Calculated properties

At the revPBE level, MnIn2TiO6 (space group P-6m2) (-2% uniaxial strain along [11-20]) shows a maximum site-projected spin moment of 3.440 μ_B.

At the PET-MAD-S 1.6 (machine-learned potential) level, NbTa3 (space group P4/mmm) shows an atomic volume of 18.2 Å^3/atom.

According to r2SCAN, L10 GaTi (space group P4/mmm) has an E_form of -0.53 eV atom⁻¹.

At the r2SCAN level, cristobalite-type BPO4 (space group I-4) (+1.5% biaxial strain in the (110) plane, other dimensions held) (remark: doubtful) shows a distance from phosphorus to the closest atom in its first coordination shell of 1.529 Å and a maximum first-shell bond length around phosphorus of 1.529 Å.

According to PBEsol, MgCo6Ge6 (magnesium cobalt germanide) (space group P6/mmm) (+2.4% uniaxial deformation along [11-20]) has a DOS near EF (about ±0.4 eV) of 0.625 states/eV per atom, an energy relative to the unstrained structure of 5.543 meV per atom and a uniaxial stress σ (positive in tension) of 5.970 GPa.

According to r2SCAN, the Zr-Ni-Ir compound Zr4NiIr (space group I422) has a G of 25 GPa and a Young's modulus (Y) of 71 GPa.

At the r2SCAN level, BaNb2V2O10 (barium niobium vanadium oxide) (space group R-3m) shows a density of 4.06 g/cc, a decomposition energy (negative if stable) of 716 meV per atom, a cohesive energy Ec of 5.72 eV atom⁻¹ and a D(EF) of 0.11 per eV per atom.

At the r2SCAN level, LiScZrO4 (lithium scandium zirconium oxide) (space group Pmc21) shows an atomic volume of 11.9 Å^3/atom.

At the r2SCAN level, strontium (space group Fm-3m) (non-spin-polarized) shows a theoretical energy band gap of 0.00 eV. When Sr (Fm-3m) is measured, the band gap is 0 eV (a metal, no gap).

At the r2SCAN+rVV10 level, KTi2VO6 (potassium titanium vanadium oxide) (space group Cmcm) shows an E_form of -3.03 eV atom⁻¹.

According to vdW-DF-cx, a two-dimensional structure of boron phosphide (space group P63/mmc) (layer count 2) has a cleavage energy of 0.48 J m⁻².

According to PBEsol, ZrNb3C4 (space group Pm-3m) has a density of 7.619 g/cc, a mean NN distance of 2.250 Å, a length of lattice vector a of 4.500 Å, a mean bond length at the Zr site for 6-fold coordination of 2.250 Å and a mean bond length at the Nb site for 6-fold coordination of 2.250 Å.